Computed values

Crystal & Symmetry & Method & Result & experiment \\
\hline
ZnVF6 & C2/m, no. 12 & HSE06 & largest absolute integrated magnetization in any V atomic sphere 0.78 μB & - \\
LiCrGe2O6 & C2/c, no. 15 & HSE06 & largest absolute integrated magnetization in any Cr atomic sphere 2.41 μB & LiCrGe2O6 (monoclinic pyroxene, low-temperature, P21/c): ordered moment = 2.33 μB (powder, for Cr, neutron diffraction) \\
CsNiRuBr6 & P312 & HSE06 & largest absolute integrated magnetization in any Ni atomic sphere 1.65 μB; largest absolute integrated magnetization in any Ru atomic sphere 0.79 μB & - \\
Sr3MnFeO7 & I4mm & HSE06 & largest absolute integrated magnetization in any Fe atomic sphere 3.76 μB; largest absolute integrated magnetization in any Mn atomic sphere 2.63 μB & - \\